{"formula": "rock-salt tin monotelluride", "sg": "Fm-3m, cubic", "xc": "r2SCAN + SOC", "remark": "The undoped crystal's own electrons and holes change the coefficient by 10 μV/K or more up to 10¹⁸ per cm³ at 300 K, up to 10¹⁹ at 600 K and up to 10²⁰ at 900 K, and the second set's often at heavier doping and lower temperature too. Those values hang on the gap, and on giving electrons and holes the same relaxation time. r2SCAN usually makes a gap too narrow. HSE06 gives these bands a gap of 0.06 eV", "undoped Seebeck coefficient with scattering by density of states (300 K) [μV/K]": 272, "undoped Seebeck coefficient with scattering by density of states (600 K) [μV/K]": 152, "undoped Seebeck coefficient with scattering by density of states (900 K) [μV/K]": 110}
{"formula": "Mg2Zn4S5Te", "sg": "P3, trigonal", "case": "neutral missing Zn atom (next to 4 S), 36-atom cell, from the pure elements", "xc": "SevenNet-0 (machine-learned potential)", "formation energy [eV]": 2.5}
{"formula": "Cs3SrCd2F9", "sg": "P-3m1, trigonal", "xc": "r²SCAN", "mean electron effective mass [m_e]": 0.52}
{"formula": "MoSi2-type Zr2Pd", "sg": "I4/mmm", "xc": "GGA-PBEsol", "lowest optical phonon at the zone centre (negative if imaginary) [cm⁻¹]": 120.7, "resistivity from phonons at 300 K (in the basal plane) [μΩ cm]": 19.27, "resistivity from phonons at 300 K (along c) [μΩ cm]": 20.99, "electron-phonon coupling constant λ": 0.405, "electrons' mean free path at 300 K [nm]": 7.790}
{"formula": "FeCoPd2", "sg": "Cm, monoclinic", "xc": "r²SCAN", "states at the Fermi level [per eV per atom]": 0.50}
{"formula": "Heusler Co2MnSb", "sg": "Fm-3m", "case": "(100) surface, ending in half a plane of MnSb over 2 Co", "xc": "r²SCAN", "surface energy [J/m2]": 2.0}
{"formula": "manganese monoxide", "sg": "R-3m, rhombohedral", "case": "-3.6% biaxial strain in the (0001) plane", "xc": "LDA+U", "net magnetic moment [μB/atom]": 0.0}
{"formula": "Cu2RuBr6", "sg": "R-3, rhombohedral", "xc": "PBEsol+SOC", "largest spin moment on one atom [μB]": 0.741, "largest orbital moment on one atom, in size [μB]": 0.112}
{"formula": "MnSn2SbSe5", "sg": "Cmc21", "xc": "r2SCAN+rVV10 shifted to the HSE06 gap", "calculated onset above band gap [eV]": 0.11, "onset of direct absorption at 10 per μm [eV]": 0.76, "direct absorption at 589 nm [per μm]": 37, "efficiency of an ideal solar cell 0.5 μm thick by direct absorption [%]": 4.1}
{"formula": "IrIn6Sb2", "sg": "P-62m, hexagonal", "case": "Mössbauer hyperfine parameters of 121Sb", "xc": "r2SCAN+rVV10", "isomer shift against InSb (Sb) [mm/s]": -1.50, "quadrupole coupling (Sb) [mm/s]": 2.65, "field gradient Vzz (Sb) [×10²¹ V/m²]": -6.03, "field gradient's asymmetry (Sb)": 0.00}
{"formula": "(11-20) Ni6In2SnSb surface", "sg": "P-6m2, hexagonal", "case": "4.1 Å film", "xc": "GGA-PBEsol", "surface energy [J/m2]": 1.2}
{"formula": "R-3m Ba3P2O8(0001) on a Fm-3m K2Te(111) substrate", "xc": "r2SCAN+rVV10", "work of separation [J/m²]": 0.69, "shortest distance across [Å]": 2.87, "interface dipole [eV]": -1.13}
{"formula": "La2SbS5Br", "sg": "Pnma", "xc": "r²SCAN", "energy above hull [meV/atom]": 0.0, "cohesive energy [eV/atom]": 4.58, "density [g/cm³]": 4.77, "formation energy with spin-orbit coupling [eV/atom]": -1.628}
{"formula": "C32H34", "sg": "P-1, triclinic", "xc": "HSE", "calculated band gap [eV]": 4.8}
{"formula": "Gd2Pt", "sg": "Pnma, orthorhombic", "xc": "r²SCAN", "plasma frequency [eV]": 2.76, "rms Fermi velocity [×10⁵ m/s]": 2.93, "resistivity times mean free path [×10⁻¹⁶ Ω m²]": 21.3, "lowest plasma frequency [eV]": 2.31, "highest plasma frequency [eV]": 3.03, "resistivity times mean free path along best axis [×10⁻¹⁶ Ω m²]": 17.1}
{"formula": "La3RuPt", "sg": "Pnma, orthorhombic", "xc": "r²SCAN", "electrons per atom (filled shells, La 5d)": 2.2, "band centre from the Fermi level (filled shells, La 5d) [eV]": -2.06, "electrons per atom (filled shells, La 4f)": 0.2, "band centre from the Fermi level (filled shells, La 4f) [eV]": -1.96, "electrons per atom (filled shells, Ru 4d)": 7.3, "band centre from the Fermi level (filled shells, Ru 4d) [eV]": -2.05}
{"formula": "ordered Ba0.2Sr0.8Te", "sg": "I4/mmm, tetragonal", "xc": "r2SCAN+rVV10", "highest mode slope [cm-1/GPa]": 4.3, "highest mode Gruneisen parameter": 1.10, "least Gruneisen parameter of modes from 50 cm-1": 0.2, "bulk modulus [GPa]": 36}
{"formula": "Ta2Fe3Co", "sg": "P63/mmc, hexagonal", "xc": "PBEsol+DMFT", "largest lasting moment of a d shell in the paramagnet [μB]": 0.588, "largest instantaneous moment of a d shell [μB]": 1.877, "mass enhancement of the quasiparticles": 1.600}
{"formula": "La2PbTiO6", "sg": "R-3, rhombohedral", "xc": "GGA-PBEsol", "volume [Å³/atom]": 15}
{"formula": "Fr3CoF6", "sg": "P-1, triclinic", "xc": "r2SCAN+U", "formation energy [eV/atom]": -2.7}
{"formula": "D03 triiron silicide", "experiment": "shear modulus 88 GPa (experimental value quoted from Rausch and Kayser), Young's modulus 228 GPa (experimental value quoted from Rausch and Kayser), C11 232 GPa (single crystal, 293 K, ultrasonic)", "xc": "GGA-PBEsol", "density of states within about 0.2 eV of the Fermi level [states/eV per atom]": 0.918, "mean Fermi velocity [10⁵ m/s]": 2.045, "spin polarisation near the Fermi level [%]": 14.85, "shear modulus (Hill average) [GPa]": 111.7, "Young's modulus (Hill average) [GPa]": 288.1, "elastic constant C11 [GPa]": 312.3}
{"formula": "LiAgRhF5", "sg": "C2/c, monoclinic", "xc": "r²SCAN", "electron density of states mass [m_e]": 8.9, "effective density of conduction states at 300 K [per cm³]": 6.7e+20, "distance to the next conduction band [eV]": 0.76, "hole mass [m_e]": 5.6, "hole density of states mass [m_e]": 13, "effective density of valence states at 300 K [per cm³]": 1.1e+21}
{"formula": "CoPd7Se8", "sg": "P-4, tetragonal", "case": "double counting: fixed, bands: pbesol, kelvin: 600", "xc": "PBEsol+DMFT at 600 K with a fixed double counting, paramagnetic", "paramagnet's gap by DMFT [eV]": 0.0, "paramagnet's largest lasting local moment along one axis by DMFT [μB]": 1.26, "largest instantaneous local moment along one axis by DMFT [μB]": 1.59}
{"formula": "TaRuSb", "sg": "F-43m, cubic", "case": "missing Ru atom, in the growth that favours it most", "xc": "r2SCAN with HSE06 band edges", "formation energy with Fermi level at valence band top (charge +2) [eV]": 1.07, "formation energy with Fermi level at valence band top (charge +1) [eV]": 2.35, "formation energy with Fermi level at valence band top (charge 0) [eV]": 3.63}
{"formula": "AlAsGeSe", "sg": "P3m1, trigonal", "xc": "MACE-MPA-0+D3(BJ) (machine-learned potential)", "elastic constant C44 [GPa]": 9.63, "Poisson's ratio (Hill average)": 0.257}
{"formula": "ZnMn2GaO6", "sg": "P1, triclinic", "xc": "r2SCAN+U", "field gradient Vzz (Zn) [×10²¹ V/m²]": 4.91, "field gradient's asymmetry (Zn)": 0.43, "quadrupole coupling size (Zn) [MHz]": 14.5, "highest NQR line (Zn) [MHz]": 4.20, "field gradient Vzz (Ga) [×10²¹ V/m²]": 4.29, "field gradient's asymmetry (Ga)": 0.17}
{"formula": "Cs2KRbPt2C4", "sg": "Cm", "case": "-3% biaxial strain in the (010) plane", "xc": "r²SCAN", "calculated smallest direct gap [eV]": 1.081}
{"formula": "IrPt3Sn8", "sg": "Pm-3m, cubic", "xc": "r²SCAN", "remark": "doubtful", "density of states within about 0.4 eV of the Fermi level [states/eV per atom]": 0.333, "energy of mixing from PtSn2 and IrSn2 in the Fm-3m structure [meV/atom]": -20.59}
{"formula": "BaCuCrSe3", "sg": "P21/m, monoclinic", "xc": "r²SCAN", "mean phonon frequency (Ba) [cm-1]": 85, "mean phonon frequency (Cu) [cm-1]": 118, "mean phonon frequency (Cr) [cm-1]": 202, "mean phonon frequency (Se) [cm-1]": 143}
{"formula": "AmP7", "sg": "P21/c", "xc": "r²SCAN", "sizes of spin moments (with spin-orbit coupling, Am) [μB]": 6.16}
{"formula": "Pbca PdSe2(001) on P63/mmc MoSe2(0001)", "xc": "r2SCAN+rVV10 with HSE06 band edges", "valence offset (film less substrate) [eV]": 0.484}
{"formula": "Tl3PbZrSe4I", "sg": "P41", "xc": "r2SCAN+rVV10", "volume [Å³/atom]": 31}